formula & space group & system & observed & functional & remark & result \\
\hline
non-crystalline 71.4TiO2–20.5HfO2–8.1Y2O3 (mol%) & - & - & - & r²SCAN+rVV10 & a learned potential made the glass & harmonic heat capacity (500 K) 0.588 J/(g K); harmonic heat capacity (600 K) 0.609 J/(g K) \\
aluminum niobate & P2/c, #13 & - & - & DFT-r2SCAN & without LO-TO splitting & highest zone-center phonon frequency 849 cm-1 \\
CdZn3SeTe3 & Amm2 & - & - & r²SCAN+D4 & - & volume 28.3 Å³/atom \\
cubic aluminum phosphide & - & applied [110]–[001] shear of +4.5% & unstrained AlP (F-43m): band gap = 2.5 eV & HISS & - & theoretical band gap 2.37 eV \\
TiMoS3 & P2_1/m, #11 & - & - & DFT-r2SCAN & - & states at the Fermi level 0.35 per eV per atom \\
NiPdTe2Se2 & Pm, #6 & - & - & r²SCAN+rVV10 & - & exfoliation energy 39.7 meV/Å²; exfoliation energy without the dispersion term 18.7 meV/Å² \\
K2CuBr4 & P4/mmm & - & - & r²SCAN+U+rVV10 & - & energy above hull 21 meV/atom; density 3.34 g/cm³ \\
GdIr2Si2 & I4/mmm, #139 & +2% (001) biaxial strain & - & DFT-HSE06 & - & theoretical band gap 0.00 eV \\